When Al2Si4O11 (P-1) is measured, a = 5.191 Å (powder X-ray diffraction, on the paper's own axes). r2SCAN+D3(BJ) gives dehydroxylated pyrophyllite (Al2Si4O11) (P-1) a lattice parameter a of 5.180 Å, a unit cell dimension b of 5.186 Å, a unit-cell edge length c of 9.388 Å, a theoretical density of 2.614 g/cm^3, a nearest-neighbor distance averaged over all atoms of 1.628 Å and a minimum distance from O to its nearest neighbors of 1.608 Å. r2SCAN gives the (101) facet of Np(P₂S₆)₂ (I4₁/a) (top layer 2 S, then S and P, from the bulk band edges) an E_vac − E_CBM of 5.57 eV. HSE06 predicts that ZnNiP₂O₇ (P-1) has a calculated E_g of 5.54 eV. r2SCAN predicts that NaAgPuS₃ (P2₁/m) has a magnetization of 0.33 T.